monoclinic uranyl metaborate (space group C2/c)
functional: r²SCAN+U
volumetric mass density: 5.01 g/cc
energy relative to competing phases: -40 meV/atom
experimental value: density = 5.1 g/cm³ (calculated from X-ray cell, X-ray diffraction)

monoclinic AgBiO₂ (space group P2₁/m)
functional: r2SCAN
net magnetization: 0.00 μB per atom

NaV2O4 (space group Pnma)
functional: r²SCAN+U
cell volume per atom: 10.1 Å³/atom
experimental value: NaV2O4 (C2/c): volume = 11.58 Å³/atom (293 K, diffraction)

D019 yttrium trialuminide (space group P6₃/mmc), neutral Al-site vacancy (V_Al), 24-atom simulation cell
functional: r2SCAN
average DOS within approximately ±0.4 eV of the Fermi level: 0.379 states/eV per atom

NaMnSb (space group P4/nmm)
functional: HSE06
net magnetization: 0.00 μB per atom

CoNiSnSb (space group P3m1)
functional: r2SCAN
volumetric mass density: 8.86 g/cc
energy relative to competing phases: 53 meV/atom
E_coh per atom: 3.90 eV atom⁻¹
Fermi-level density of states: 0.54 per eV per atom

cubic Rb₂LiGaF₆ (space group Fm3̄m)
functional: evGW0 from PBE
Eg^dir (evGW₀): 11.67 eV

Na2RuONCl5 (space group Pmn21)
functional: r²SCAN+rVV10
compression modulus: 21 GPa

hexagonal scandium monoselenide (space group P6₃/mmc)
functional: r2SCAN
θD^el: 390.9 K

LaMnCuGe2 (space group Cccm)
functional: r2SCAN
volumetric mass density: 7.08 g/cc
energy relative to competing phases: 24 meV/atom
E_coh per atom: 4.37 eV atom⁻¹
Fermi-level density of states: 0.32 per eV per atom

hexagonal ordered In₀.₅Ga₀.₅S (space group P6₃mc), 2D form, 1-layer
functional: r²SCAN+D4
energy of cleavage: 0.23 J m⁻²

cubic BAs (space group F-43m), +2% biaxial strain in the (001) plane
functional: PET-OMat-S (machine-learned potential)
cell volume per atom: 14.4 Å³/atom
experimental value: unstrained BAs (F-43m): volume = 13.63 Å³/atom (diffraction)

RbFeBeAs2 (space group P42/mmc), double counting: fixed, kelvin: 600
functional: PBEsol+DMFT at 600 K with a fixed double counting, paramagnetic
mass enhancement m*/m from DFT+DMFT: 3.3
γ_DMFT per f.u.: 31.5 mJ/(mol K²)
largest persistent on-site moment along one axis in the paramagnetic DMFT solution: 2.0 Bohr magnetons
largest DMFT instantaneous on-site magnetic moment (z component): 2.45 Bohr magnetons

zinc-blende AlP (space group F-43m), +0.8% biaxial strain in the (110) plane
functional: GW (G0W0@LDA)
calculated Eg (direct): 3.807 eV
experimental value: unstrained AlP (zincblende, F-43m): smallest direct gap = 3.63 eV (at zone centre, extrapolated to 0 K)

orthorhombic Cs₂PtP₂ (space group Cmcm)
functional: r²SCAN+rVV10
volumetric mass density: 5.57 g/cc
energy relative to competing phases: -17 meV/atom
E_coh per atom: 3.64 eV atom⁻¹

tetragonal Li₂Mn₅Al₅ (space group P4/mmm)
functional: r2SCAN
volumetric mass density: 4.08 g/cc
energy relative to competing phases: 72 meV/atom
E_coh per atom: 3.30 eV atom⁻¹
Fermi-level density of states: 0.26 per eV per atom

trigonal LiMn₂Sb₂ (space group P3̄m1)
functional: r2SCAN
volumetric mass density: 5.01 g/cc
E_coh per atom: 2.90 eV atom⁻¹
Fermi-level density of states: 0.40 per eV per atom

orthorhombic sodium selenate (space group Fddd)
functional: the RPA on the volume (on PBEsol's orbitals)
RPA equilibrium volume: 13.83 Å³/atom
experimental value: volume = 13.94 Å³/atom (diffraction)

cubic zirconium carbide, pressurized to 3 GPa
functional: LDA
average DOS within approximately ±0.2 eV of the Fermi level: 0.150 states/eV per atom

orthorhombic La₂C₂Te (space group Cmcm), (001) facet
functional: r²SCAN+rVV10
vacuum work function: 4.99 eV

rhombohedral zinc germanium nitride (space group R3̄m)
functional: MACE-MPA-0 (machine-learned potential)
minimum optical phonon frequency ω_min at the Γ point (imaginary modes negative): -94.47 cm⁻¹

hexagonal Cs₂Po (space group P6̄2m)
functional: r²SCAN+rVV10
net magnetization: 0.00 μB per atom

rhombohedral NaBe₄As₃ (space group R3̄m)
functional: PBE
volumetric mass density: 3.64 g/cc
energy relative to competing phases: 14 meV/atom
E_coh per atom: 3.31 eV atom⁻¹

α-tin, under uniaxial strain of -0.8% in the [110] direction
functional: r2SCAN
volumetric mass density: 5.589 g/cc
mean NN distance: 2.837 Å
distance from tin to the closest atom in its first coordination shell: 2.837 Å
d_max from Sn to its first coordination shell: 2.843 Å
average strain perpendicular to the loading direction: 0.196 %
experimental value: unstrained Sn (grey, diamond, Fd-3m): density = 5.75 g/cm³ (298 K)